First-principles data

formula & space group & system & method & remark & result & experiment \\
\hline
Ba3CaSi2 & Ibam & Si vacancy (VSi) & r2SCAN with HSE06 band edges & further charges may be stable & unpaired-spin count for q = +2 0.00; unpaired-spin count for q = +1 1 & - \\
Cs2K4Zn2O5 & C2/m & - & r²SCAN & - & m_e* (2° from [10−1]) 0.39 m_0; electron m* (∥ b) 0.45 m_0; m_e* (3° from [101]) 0.55 m_0 & - \\
Cu3VTeS3 & R3m & - & r²SCAN & signs depend on the cell's orientation & second-harmonic generation coefficient d31 -18.9 pm/V; second-harmonic generation coefficient d33 -12.1 pm/V; second-harmonic generation coefficient d22 -3.68 pm/V & - \\
Cu3Mo2O9 & P-1 & - & r2SCAN+U & - & site magnetic moment (max.) 0.71 Bohr magnetons; magnetic polarization J 0.00 T; E(lowest non-FM order) − E(FM) -9 meV per magnetic atom & Cu3Mo2O9 (monoclinic P2_1/m, P21/m): ordered moment = 0.74 μB (for Cu, 1.6 K, neutron powder diffraction) \\